Calculated properties

SnCSi6 in P-42m, no. 111; PET-OMAD-S (machine-learned potential); lowest zone-centre optic mode frequency (negative when imaginary): 76.58 cm-1; average linear CTE at room temperature: 3.338 ppm/K; heat-capacity-weighted average of the mode Grüneisen parameters at room temperature: 0.526; C_P(T = 300 K): 161.12 J/(mol K); S(298.15 K): 174.64 J/(mol K)
IrGe in Pnma, no. 62; r²SCAN; equilibrium volume at room temperature: 15.77 A^3/atom; crystal density (300 K): 13.95 g/cc; static bulk modulus: 179 GPa; incompressibility at 0 K: 176 GPa; incompressibility at room temperature: 171 GPa; isobaric heat capacity at room temperature: 48.6 J/(mol K); vs experimental value: volume 15.37 Å³/atom (diffraction)
VW5Mo4 in P4/mmm, no. 123; r²SCAN; E_above_hull: 14 meV atom⁻¹; crystal binding energy relative to isolated atoms: 6.74 eV per atom; electronic DOS g(E_F): 0.45 per eV per atom; bare Sommerfeld coefficient: 10.6 mJ/(mol K²); crystal density: 14.5 g/cc; formation enthalpy with spin-orbit coupling: -0.030 eV per atom
Ti2GaAl in Fm-3m, no. 225; PBEsol+DMFT; Sommerfeld parameter γ: 16.720 mJ/(mol K²)
Ti2BTe in R-3m, no. 166; PBEsol+DMFT; Sommerfeld parameter γ: 6.664 mJ/(mol K²)
infinite-layer PrNiO2; PBEsol+DMFT; Sommerfeld parameter γ: 22.124 mJ/(mol K²)
Ca3YZn4 in P4/mmm, no. 123; r²SCAN, quasi-harmonic to first order, at constant pressure, with the electrons' part, if any; constant-pressure heat capacity C_p at room temperature computed with the r2SCAN functional: 200.8 J/(mol K)
TaVRh in P4mm, no. 99; r²SCAN; E_above_hull: 67 meV atom⁻¹; crystal binding energy relative to isolated atoms: 6.38 eV per atom; electronic DOS g(E_F): 0.62 per eV per atom; bare Sommerfeld coefficient: 4.38 mJ/(mol K²); crystal density: 12.43 g/cc; formation enthalpy with spin-orbit coupling: -0.356 eV per atom
RbK3Pd2P2 in Pm; r²SCAN+rVV10; E_above_hull: 4 meV atom⁻¹; crystal binding energy relative to isolated atoms: 2.91 eV per atom; electronic DOS g(E_F): 0.28 per eV per atom; bare Sommerfeld coefficient: 5.36 mJ/(mol K²); crystal density: 3.74 g/cc
CoAl3 in P63/mmc; PBEsol+DMFT; Sommerfeld parameter γ: 1.896 mJ/(mol K²)
Sc4HfTiIr6 in C2/m; PBEsol+DMFT; Sommerfeld parameter γ: 10.92 mJ/(mol K²)
Y3Ru2Al9 in Immm, no. 71; r²SCAN; E_above_hull: 62 meV atom⁻¹; crystal binding energy relative to isolated atoms: 4.70 eV per atom; electronic DOS g(E_F): 0.45 per eV per atom; bare Sommerfeld coefficient: 14.8 mJ/(mol K²); crystal density: 4.63 g/cc
HfPtAl2 in Cmcm, no. 63; r²SCAN; E_above_hull: 49 meV atom⁻¹; crystal binding energy relative to isolated atoms: 5.72 eV per atom; electronic DOS g(E_F): 0.31 per eV per atom; bare Sommerfeld coefficient: 2.92 mJ/(mol K²); crystal density: 10.55 g/cc; formation enthalpy with spin-orbit coupling: -0.915 eV per atom
LaTh3Bi4 in Cmmm, no. 65; r²SCAN+rVV10; E_above_hull: 10 meV atom⁻¹; crystal binding energy relative to isolated atoms: 5.08 eV per atom; electronic DOS g(E_F): 0.66 per eV per atom; bare Sommerfeld coefficient: 12.40 mJ/(mol K²); crystal density: 10.13 g/cc; formation enthalpy with spin-orbit coupling: -0.875 eV per atom
Fe2IrPt9 in P4/mmm; r²SCAN; E_above_hull: 56 meV atom⁻¹; crystal binding energy relative to isolated atoms: 5.79 eV per atom; electronic DOS g(E_F): 0.91 per eV per atom; bare Sommerfeld coefficient: 25.7 mJ/(mol K²); crystal density: 19.29 g/cc; formation enthalpy with spin-orbit coupling: -0.152 eV per atom
LaRhGe in P-6m2, no. 187; PBEsol+DMFT (remark: doubtful: differences from other cells or methods may come from unequal k-meshes, smearings or other settings); Sommerfeld parameter γ: 7.530 mJ/(mol K²)